First-principles data

Sr2CeIrO6 in P21/c by r2SCAN => fraction of incident sunlight absorbed by an opaque specimen 79 %, visible transmittance T_vis at a film thickness of 10 nm 77 %, spectral width of the hyperbolic regime 0.00 eV, average interband dielectric loss factor ε″ over the 800–2500 nm band 3.3
FeTaTe2 in P21/c by HSE06 => calculated band gap Eg 0.00 eV
Y4Bi3Te in I4/mmm by rev-vdW-DF2 => formation energy per atom -1.10 eV/atom
K4Ag3Cl10 in I4/mmm by r2SCAN+rVV10 => visible transmittance T_vis at a film thickness of 10 nm 91 %, spectral width of the hyperbolic regime 0.07 eV, average interband dielectric loss factor ε″ over the 800–2500 nm band 8.2
crystalline HfZrC2/a-HfO2 interface, interfacial oxygen 7 nm⁻² by r2SCAN with HSE06 band edges (remark: a learned potential made the glass; doubtful) => Schottky barrier height for holes 4.336 eV
InAl in P21/m by r2SCAN => absolute value of the nuclear quadrupole coupling constant of aluminum 0.708 MHz, highest nuclear quadrupole resonance frequency of aluminum 0.188 MHz
monoclinic As2Te3, -0.8% isotropic strain within the (100) plane by rev-vdW-DF2 => E_strain 0.958 meV per atom, average in-plane normal stress (+ tensile, − compressive) -0.657 GPa
BaSrNF in R3m by r2SCAN => ω_max 482 cm-1, frequency of the highest longitudinal optical (LO) mode at the Γ point 481 cm-1, average phonon wavenumber 178 cm-1, Debye temperature from the mean phonon frequency 341 K, max. phononic bandgap width 0 cm-1, zero-point energy 33.1 meV per atom
Li(110) on La2SiO5(−101) (X1 oxyorthosilicate structure) by r2SCAN+rVV10 with HSE06 band edges => Schottky barrier height for electrons 1.50 eV
BiInIrO6 in P-31c by r2SCAN => bulk elastic modulus 121 GPa
Ag2CdO4 in I4_1/a, substitutional N impurity at the O site by r2SCAN with HSE06 band edges => number of unpaired electrons in the 0 charge state 1, number of unpaired electrons in the -1 charge state 0.00
Cs2Mg2InCl7 in I4/mmm by r2SCAN+rVV10 => energy above the convex hull 42 meV per atom, cohesive energy per atom 3.51 eV/atom, ρ_calc 3.37 g/cc
C8H10K2N2Zn in C2/c by r2SCAN+rVV10 => mean Bader charge on potassium atoms 0.85 e, mean Bader charge on zinc atoms 1.05 e, mean Bader charge on carbon atoms -0.43 e, mean Bader charge on nitrogen atoms -1.16 e, mean Bader charge on hydrogen atoms 0.30 e
Rb2NaP in P6_3/mmc, -1.5% isotropic strain within the (0001) plane by PBEsol => E_strain 1.756 meV per atom, average in-plane normal stress (+ tensile, − compressive) -0.533 GPa
SiB3 in Imma, substitutional Ge impurity at the Si site, Wyckoff 8i, x = 0.23, y = 0.25, z = 0.56, growth conditions giving the defect its lowest formation energy by r2SCAN with HSE06 band edges => formation energy at the VBM for charge state 0 0.06 eV
IrAl5 in I4/mcm by r2SCAN with spin-orbit coupling => r²SCAN bandgap Eg with SOC 0.00 eV
Mg2Pb3S3Se2 in R-3m by PET-MAD-S 1.6 (machine-learned potential) => lowest q = 0 optical phonon frequency ν_opt (minus sign if imaginary) 33.97 cm-1
Sr3Pd4Bi4 in Immm by r2SCAN+rVV10 => colour parameter L* 71, CIELAB red-green coordinate a* 3, CIELAB b* (+ yellow, − blue) 8, CIELAB chroma 8
La3Ni7Al2 in R-3m by r2SCAN => unscreened free-electron (Drude) plasma energy 2.81 eV, minimum unscreened plasma energy over polarizations 2.43 eV, energy of the lowest-lying plasmon 12.58 eV, LSPR quality factor −ε′/ε″ (λ = 633 nm) 0.14, fraction of incident sunlight absorbed by an opaque specimen 39 %, visible transmittance T_vis at a film thickness of 10 nm 23 %
BaCaZn2Pb2 in P-3m1 by HSE06 => formation energy per atom -0.48 eV/atom
Ti2GeSeS4 in P2_1/m by HSE06 => mean atomic volume 23.6 Å3/atom
NiRhSn2 in Pmc2_1 by r2SCAN => electric field gradient Vzz at Ni 0.92 ×10²¹ V/m², Ni quadrupolar asymmetry parameter ηQ 0.24, absolute value of the nuclear quadrupole coupling constant of nickel 3.61 MHz, highest nuclear quadrupole resonance frequency of nickel 1.82 MHz, electric field gradient Vzz at Rh -4.99 ×10²¹ V/m², Rh quadrupolar asymmetry parameter ηQ 0.55
Ca2Zn in I4/mcm by r2SCAN => bulk elastic modulus 28 GPa
Zr8Sn in I4/mmm by PBEsol => average DOS within approximately ±0.2 eV of the Fermi level 0.986 states/eV per atom, shear modulus (VRH average) 38.61 GPa, polycrystalline Young's modulus (Hill) 103.0 GPa, c11 151.8 GPa, c12 76.97 GPa, c13 87.77 GPa
In2UTe3 in C2/m by r2SCAN+rVV10 => In-5s N(EF) per eV per In atom 0.31, In-5p N(EF) per eV per In atom 0.061, U-6d N(EF) per eV per U atom 0.34, U-5f N(EF) per eV per U atom 0.79, Te-5s N(EF) per eV per Te atom 0.010, Te-5p N(EF) per eV per Te atom 0.21
AgPtIrO6 in P-31c, at 600 K by r2SCAN => phonon frequency below which 50% of the heat is carried for a grain size of 100 nm 70 cm-1, phonon frequency below which 90% of the heat is carried for a grain size of 100 nm 157 cm-1
Co6AlGe in P4/mmm, neutral vacant Co site (site 2 of 3), supercell size: 32 atoms by SOGGA (remark: doubtful) => total spin moment ms of the cell 28.16 Bohr magnetons
CdZnTeS in R3m, (11-20) surface by r2SCAN+rVV10 => E_vac − E_VBM 5.66 eV
B20 PdGa by PET-OMAD-S (machine-learned potential) => mean atomic volume 14.5 Å3/atom [experimental value: volume 14.68 Å³/atom (295 K, diffraction)]
TiMn2C in P4/nmm by r2SCAN => Fermi-level density of states 0.40 per eV per atom
Fe2Ni9Si in P4/mmm by HSE06 => average DOS within approximately ±0.4 eV of the Fermi level 0.234 states/eV per atom, spin polarisation near the Fermi level 12.18 %, largest single-site spin moment (m_max) 3.559 Bohr magnetons
BaTiPoO6 in P-31c by r2SCAN => energy above the convex hull 57 meV per atom, cohesive energy per atom 5.08 eV/atom, ρ_calc 5.66 g/cc, energy of formation including the spin-orbit interaction -2.123 eV/atom